Calculated properties

crystal	symmetry	method	result	measured
CrH2Ti2	#139	r²SCAN+rVV10	formation energy -0.2 eV/atom	-
As2LiNbO7	#1	r²SCAN	r2SCAN gap without the coupling 3.35 eV	-
Sc8IrPd2	C2/m	r²SCAN	permittivity at 633 nm (ε1) 1.1; permittivity at 633 nm (ε2) 16	-
B2CNi2Y	#139	PBE+D3	isotropic shear modulus 79.0 GPa; isotropic Young's modulus 209 GPa; isotropic Poisson's ratio 0.321; elastic constant C11 295 GPa; elastic constant C12 148 GPa; elastic constant C13 146 GPa	C11 279.4 GPa (77 K, ultrasonic phase method), C12 157 GPa (single crystal, 300 K, resonant ultrasound spectroscopy), C13 125 GPa (single crystal, 300 K, resonant ultrasound spectroscopy)
Mg3ZnAl3Ge2	P-62m	r²SCAN	field gradient Vzz (Ge) -3.45 ×10²¹ V/m²; field gradient's asymmetry (Ge) 0.00; quadrupole coupling size (Ge) 16.4 MHz; highest NQR line (Ge) 2.73 MHz	-
Cl4Rb2V	#139	r²SCAN+U+rVV10 shifted to the HSE06 gap	refractive index at long wavelengths 1.67; electronic permittivity 2.79; refractive index at 589 nm 1.69; birefringence at long wavelengths 0.000; birefringence at 589 nm 0.001; Abbe number 45	-
Na2Cu2ZrO4	C2/m	HSE	lowest optical phonon at the zone centre (negative if imaginary) 72.71 cm⁻¹	-
CuGeLa3Se7	#173	r²SCAN + spin-orbit coupling	valence spin splitting 110 meV; valence spin splitting coefficient α 0.55 eV Å; conduction spin splitting 1 meV	-